vdW-DF-C09 run on SO2 (P2_12_12_1), P = 8 GPa (remark: without LO-TO splitting) finished: highest Γ-point phonon frequency = 1171 cm⁻¹ [measured: SO2 (Aea2) at ambient pressure: highest zone-centre phonon 1322 cm⁻¹ (infrared absorption)]
r2SCAN+rVV10 run on C10H6N2O6Re2 (P21/m) finished: electron DOS effective mass = 13 m0, effective density of states in the conduction band at 300 K = 1.2e+21 per cm³, energy distance from the lowest conduction band to the next = 0.00 eV, effective hole mass = 18 m0, mh* (DOS) = 17 m0, NV (300 K) = 1.8e+21 per cm³
r2SCAN+U, scaled to measurement run on Cd2PbCl6 (P-31m) finished: r2SCAN+U-derived photon energy of Mn(II) emission = 1.98 eV
G₀W₀@r2SCAN, before the exciton run on Sr2SiO4 (Pnma) finished: computed G0W0 band gap without excitonic effects = 6.40 eV